According to vdW-DF-cx, vanadium nitride (VN) in P-62m has a volume per atom of 9 Å^3/atom. As measured, VN (Fm-3m) has a volume of 8.79 Å³/atom (diffraction).

At the GGA-PBEsol level, germanium carbide (GeC) in R-3m (+2.4% uniaxial strain along [0001], other dimensions held) (remark: doubtful: the gap is so narrow that the bands may be inverted) shows a CBM effective mass of 0.29 m_0.

According to HSE (32% exact exchange), S in Al38Ga10N48 has an energy of formation from the unstrained binaries of 7 meV per cation.

At the a learned potential, quasi-harmonic to first order, on a structure that the potential relaxed and DFT didn't level, the gadolinium cobalt oxide GdCoO3 in R-3c shows a direction-averaged linear CTE at 300 K (MLIP) of 10.1 10⁻⁶/K, an average Grüneisen parameter at 300 K from a machine-learning potential of 2.10, a MLIP-predicted isochoric thermal pressure coefficient at 300 K of 6.46 MPa/K, an a-axis CTE at 300 K (MLIP) of 0.0 10⁻⁶/K, a coefficient of thermal expansion in the b direction at 300 K calculated with a machine learning interatomic potential of 0.0 10⁻⁶/K and an α_c (300 K, MLIP) of 30.4 10⁻⁶/K.

According to the learned potential PET-OMATPES, at its own relaxed structure and not DFT's, the mercury vanadium fluoride Hg2VF5 in Imma has a mean atomic volume of the MLFF-optimized structure of 21.52 Å^3/atom, a MLIP formation energy (MLIP-relaxed structures) of -2.182 eV per atom and a ΔE_MLIP vs. competing phases (all phases MLIP-relaxed) of 113 meV/atom.

According to GGA-PBEsol, the potassium gold silicide KAu2Si2 in I4/mmm has a density of 8.24 g cm⁻³ and a DOS at the Fermi level of 0.44 per eV per atom.

According to r²SCAN, the barium manganese rhenium oxide Ba2MnReO6 in R-3m has an E_form of -2.5 eV per atom.

At the GGA-PBEsol level, a two-dimensional crystal of thallium(I) oxide (Tl2O) (two layers, parallel, Tl over Tl) shows a calculated smallest direct gap of 0.367 eV.

At the r2SCAN+U level, cesium hafnium chloride (Cs2HfCl6) in Fm-3m shows a magnetic moment of 0.0 μB/atom.

According to HSE, the sodium lithium sulfide NaLiS in P4/nmm has a calculated minimum direct band gap of 4.21 eV.

At the GGA-PBE level, hcp Li in P63/mmc shows an elastic Debye temperature θ_D of 346.5 K. In experiments on it, the Debye temperature is 355 K (hcp, calorimetric).

At the LDA level, B4 zinc oxide (+1.2% biaxial strain in the (0001) plane) shows a reciprocal of the direction-averaged inverse hole effective mass of 0.433 m_0, an E_strain of 2.156 meV/atom and an average of the two in-plane principal stresses (tension taken as positive) of 2.746 GPa. When unstrained ZnO (wurtzite, P63mc) is measured, the hole mass is 0.59 m_e.

At the HSE level, the cesium thallium mercury fluoride CsTlHgF6 in P312 shows a calculated E_g of 4.3 eV.

According to GGA-PBEsol, substitutional Sb on the Cd site (Sb_{Cd}) in hexagonal cesium cadmium bromide (1 in 6) (remark: doubtful: the moment doesn't fit the electron count, so bands are partly filled on this k-mesh) has a total magnetization of the cell of 0.749 μ_B and a largest local spin magnetic moment μ_spin of 0.230 μ_B.

At the r²SCAN level, the scandium gold germanide ScAuGe in F-43m shows an E_form of -0.8 eV per atom.

At the PBE0 level, Li3P in Fm-3m shows a calculated E_g of 2.9 eV.

According to r²SCAN, the silver niobium selenide AgNbSe3 in Cmcm has a density of 6.78 g cm⁻³, a ΔE vs. competing phases of 33 meV/atom, a cohesive energy of 4.02 eV per atom and a DOS at the Fermi level of 0.05 per eV per atom.

At the r²SCAN level, magnesium orthostannate (Mg2SnO4) in Pbam shows a volume per atom of 11 Å^3/atom.

According to r²SCAN, beta-GaO(OH) in Pmn21 has a density of 5.41 g cm⁻³, a ΔE vs. competing phases of 14 meV/atom and a cohesive energy of 4.42 eV per atom. Measurements on GaO(OH) (phase not stated) find a density of 5.23 g/cm³ (orthorhombic).

According to GGA-PBEsol, intermetallic IrBi2 in Pnnm has a volume per atom of 25 Å^3/atom.

At the HSE level, alpha-quartz SiO2 in P3221 shows a calculated minimum direct band gap of 8.08 eV. Experiment gives SiO2 (P42/mnm) an optical gap of 8.75 eV (single crystal, 290 K, optical absorption threshold).

At the rev-vdW-DF2 level, SnICl in Pnma shows an E_form of -0.8 eV per atom.

At the PET-OMAD-S (machine-learned potential) level, potassium tetrabromopalladate(II) (K2PdBr4) in P4/mmm (remark: without LO-TO splitting) shows a highest-frequency Γ mode without LO–TO splitting of 256 cm^-1. When it is measured, the highest zone-centre phonon is 254 cm⁻¹ (powder, far-infrared spectrum).

According to r²SCAN, cesium tetrabromocuprate (Cs2CuBr4) in Pnma has an E_form of -1.4 eV per atom.